Computed values

According to r2SCAN meta-GGA, anhydrite (calcium sulfate) (space group Cmcm, No. 63) has a magnetic moment per atom of 0.00 μB per atom.
In experiments on Rb2TeCl6 (Fm-3m), the refractive index is 1.867 (powder, at 589 nm, grain immersion in white light). According to an independent-particle absorption spectrum (r2SCAN+rVV10, shifted to HSE06's gap), K2PtCl6-type rubidium hexachlorotellurate has a birefringence at 589 nm of 0.000, a refractive index at a wavelength of 589 nm of 2.10 and a calculated optical absorption edge minus bandgap of 0.28 eV.
At the DFT (PBE) level, La$_{2}$Pt$_{9}$B$_{6}$ (space group P6/mmm, No. 191) shows a largest atomic magnetic moment of 0.11 Bohr magnetons, a net magnetization of 0.02 T, an absolute value of the spin polarization at E$_{F}$ of 14 % and a min(E$_{non}$-FM) − E$_{FM}$ of 8 meV per magnetic atom.
Experimentally, Fe(SO4)(OH) (Pnma) has an ordered moment of 4.55 μB (for Fe, 4.2 K, neutron powder diffraction). According to r2SCAN+U, tavorite-type basic ferric sulfate has a largest atomic magnetic moment of 4.03 Bohr magnetons, a net magnetization of 0.00 T and a min(E$_{non}$-FM) − E$_{FM}$ of -78.6 meV per magnetic atom.
At the r2SCAN+rVV10 level, Tl$_{2}$BaBr$_{4}$ (space group Pmmn, No. 59) shows an energy relative to competing phases of 53 meV atom⁻¹.
According to EAM (force field), TaMo$_{3}$ (space group Pm$\bar{3}$m, No. 221) has a lowest zone-centre optic mode frequency (negative when imaginary) of 122.7 1/cm.
According to PBE+D3(BJ), Ga$_{2}$TeSe (space group P$\bar{3}$m1, No. 164) has a lattice constant a of 3.931 angstrom, a lattice parameter c of 16.25 angstrom, a theoretical density of 5.285 g cm⁻³, an average nearest-neighbor distance of 2.512 angstrom and a mean interlayer distance of 8.124 angstrom.
At the r2SCAN meta-GGA level, beta-copper tetraborate shows a largest atomic magnetic moment of 0.73 Bohr magnetons, a net magnetization of 0.00 T and a min(E$_{non}$-FM) − E$_{FM}$ of -2 meV per magnetic atom.
In the lab, SiC (24-layer polytype, R3m) shows a volume of 10.37 Å³/atom (diffraction). At the DFT (PBEsol) level, silicon carbide (SiC) (space group P$\bar{6}$m2, No. 187) shows an average volume per atom of 10.9 A^3/atom.
According to r2SCAN meta-GGA, Cs$_{3}$Li$_{2}$In$_{3}$Br$_{12}$ (space group P$\bar{4}$m2, No. 115) has a formation energy from the elements of -1.47 eV per atom.
According to r2SCAN+U, CsPdVF$_{6}$ (space group Imma, No. 74) has a theoretical density of 4.47 g cm⁻³.
At the r2SCAN meta-GGA level, Co$_{4}$H (space group Pm$\bar{3}$m, No. 221) shows a theoretical density of 8.75 g cm⁻³, an energy of cohesion of 4.17 eV per atom and a DOS at the Fermi level of 0.61 per eV per atom.
Measurements on KHSO4 (Pbca) find a volume of 13.96 Å³/atom (294 K, diffraction). At the r2SCAN+rVV10 level, potassium bisulfate (KHSO$_{4}$) (space group P2$_{1}$2$_{1}$2$_{1}$, No. 19) shows an average volume per atom of 13.0 A^3/atom.
At the r2SCAN+rVV10 level, CoMn$_{2}$S$_{2}$Br$_{2}$ (space group P$\bar{4}$m2, No. 115) shows a magnetic moment per atom of 0.00 μB per atom.
According to PET-OMat-S+D3(BJ) (machine-learned potential), a 2D slab of Mo$_{2}$S$_{3}$Te (space group Cm, No. 8) (1-layer) has a cleavage energy E$_{cl}$ of 0.53 J/m^2.
At the rev-vdW-DF2 level, 2H-WTe2 (space group P63/mmc) shows an electron band mass of 0.42 m0.